Simulation summary

compound; symmetry; system; functional; result; experimental value
Li5Al6H2F2; P-3m1; -; r2SCAN+rVV10; "density 2.23 g/cm³; energy above competing phases 41 meV/atom; cohesive energy 3.43 eV/atom; states at Fermi level 0.18 per eV per atom"; -
triclinic LiV₂F₇; P1̄, #2; -; r2SCAN; "largest atomic moment 1.56 μB; magnetisation 0.43 T; lead of parallel spins over the best other order 1 meV per magnetic atom"; -
Al2AsP; Pmc21; -; HSEsol; computed band gap 2.29 eV; -
rhombohedral Ni₂Zr₃S₆; R3, #146; -; r2SCAN; bulk modulus 89 GPa; -
T2-MgAl2C2; P-3m1; -; r2SCAN; hole mass (harmonic mean over directions) 0.601 m_e; -
trigonal SiC; P3m1, #156; -; Tersoff (force field); volume 10.5 Å³/atom; SiC (R3m): volume = 10.33 Å³/atom (diffraction)
rhombohedral Li₂AgCuF₆; R3̄, #148; -; r2SCAN; "largest atomic moment 1.09 μB; magnetisation 0.00 T; lead of parallel spins over the best other order -9 meV per magnetic atom"; -
Ba2CaPd2; P4/mbm; (100) surface; r2SCAN; work function 2.49 eV; -